First-principles data

crystal	symmetry	case	theory	remark	average volume per atom [A^3/atom]	experimental value
BaMo2O4	Cmcm	-	HSE	-	12.3	-
La6Ce3N10	C2/m	-	GGA-PBEsol	-	18.0	-
SrLa5N6	C2/m	-	r²SCAN	-	18.5	-
LaMgPdGa2	Imm2	-	r²SCAN	-	20.9	-
Cs2UOI5	I4mm	-	r²SCAN+U	-	46.6	-
W2Cr3Ge	R-3m	-	r²SCAN	-	13.2	-
TiV2W	Immm	-	HSE12s	-	14.7	-
CuSeO4	P-1	-	r²SCAN+U	-	13.7	-
AgTl2AlF6	Fm-3m	-	DFT-LDA	-	14.3	-
Sc2CoGe3	Cm	-	r²SCAN	-	16.7	-
Ti2TaAl3	Cmmm	-	PET-MAD-S 1.6 (machine-learned potential)	-	16.2	-
NiAs-type TiAs	P63/mmc	at 4 GPa	r²SCAN	-	17.1	-
ZrSc7Sb4	I-42m	-	r²SCAN	-	23.2	-
chalcopyrite CdSiAs2	I-42d	-	HSE	-	24.0	-
LiBiSe2	P41212	-	r²SCAN+rVV10	-	24.1	-
In5GaSb6	P3m1	-	PET-OMAD-S (machine-learned potential)	-	33.6	-
Sr4TaO6	I4/mcm	-	r²SCAN	-	15.8	-
PtPd5	P-62m	-	r²SCAN	-	15.1	-
TiS2	P42/mnm	-	GGA-PBEsol	-	18.9	TiS2 (C2/m): volume 39.12 Å³/atom (diffraction)
Na2PdP2	Cmcm	no spin	r²SCAN+rVV10	-	21.2	-
Pd7Pb	Fm-3m	-	EAM (force field)	-	16.4	-
ZnMnSi	P4/nmm	-	r²SCAN	not the ground state	13.7	-
Pd2B	Pnnm	-	r²SCAN	-	12.7	volume 12.47 Å³/atom (diffraction)
B1 NbC	-	-	vdW-DF-cx	-	11.1	volume 11.16 Å³/atom (diffraction)